Simulation summary

Calculations on LaPdAuSn$_2$ (space group P2$_1$/m) with PBEsol (remark: without LO-TO splitting) yield a maximum zone-center phonon frequency (no LO-TO splitting) of 211 1/cm.
With HSE06+D3, we obtain for zinc-blende GaSb (space group F-43m) (remark: without LO-TO splitting) a maximum zone-center phonon frequency (no LO-TO splitting) of 238 1/cm. Experimentally, it has a highest zone-centre phonon of 225.6 cm⁻¹ (zinc blende, Raman scattering).
With rVV10, we obtain for TiHfSSe$_3$ (space group P3m1) (at 1.5 GPa) (remark: without LO-TO splitting) a maximum zone-center phonon frequency (no LO-TO splitting) of 311 1/cm.
Calculations on Hf$_2$S$_3$ (space group R$\bar{3}$m) with rev-vdW-DF2 (remark: without LO-TO splitting) yield a maximum zone-center phonon frequency (no LO-TO splitting) of 367 1/cm.
With r2SCAN+U, we obtain for FeP$_2$O$_6$ (space group C2/c) (remark: has imaginary modes; without LO-TO splitting) a maximum zone-center phonon frequency (no LO-TO splitting) of 1321 1/cm.
With r2SCAN+rVV10, we obtain for KF·2H$_2$O (space group Pmc2$_1$) (remark: without LO-TO splitting) a maximum zone-center phonon frequency (no LO-TO splitting) of 3592 1/cm.
Calculations on IrPTe (space group Pmn2$_1$) with PET-OMat-S+D3(BJ) (machine-learned potential) (remark: without LO-TO splitting) yield a maximum zone-center phonon frequency (no LO-TO splitting) of 418 1/cm.
With r2SCAN, we obtain for TmBi2O4Cl (space group P4/mmm) (remark: without LO-TO splitting) a maximum zone-center phonon frequency (no LO-TO splitting) of 562 1/cm.
With r2SCAN, we obtain for trirutile-type magnesium bismuthate (remark: without LO-TO splitting) a maximum zone-center phonon frequency (no LO-TO splitting) of 674 1/cm.
Calculations on BaCuBSe$_3$ (space group C2/m) with PBEsol (remark: without LO-TO splitting) yield a maximum zone-center phonon frequency (no LO-TO splitting) of 729 1/cm.
Calculations on BaIrRhC$_2$ (space group I$\bar{4}$m2) with HSE06 (remark: without LO-TO splitting) yield a maximum zone-center phonon frequency (no LO-TO splitting) of 613 1/cm.
Calculations on LuScTi4Co6 (space group I4/mmm) (at 7.5 GPa) with MACE-MPA-0 (machine-learned potential) (remark: without LO-TO splitting) yield a maximum zone-center phonon frequency (no LO-TO splitting) of 307 1/cm.
With PBEsol, we obtain for CsNaCdS$_2$ (space group I$\bar{4}$m2) (remark: without LO-TO splitting) a maximum zone-center phonon frequency (no LO-TO splitting) of 290 1/cm.
With r2SCAN, we obtain for Mg$_5$PtV$_{12}$O$_{36}$ (space group P$\bar{1}$) (remark: without LO-TO splitting) a maximum zone-center phonon frequency (no LO-TO splitting) of 988 1/cm.
Calculations on CsRb2KS2 (space group P-4m2) (+2.4% uniaxial strain along [100]) with PBEsol (remark: without LO-TO splitting) yield a maximum zone-center phonon frequency (no LO-TO splitting) of 177 1/cm.
With PET-OMat-S (machine-learned potential), we obtain for TiAgAl$_2$ (space group P4mm) (remark: without LO-TO splitting) a maximum zone-center phonon frequency (no LO-TO splitting) of 296 1/cm.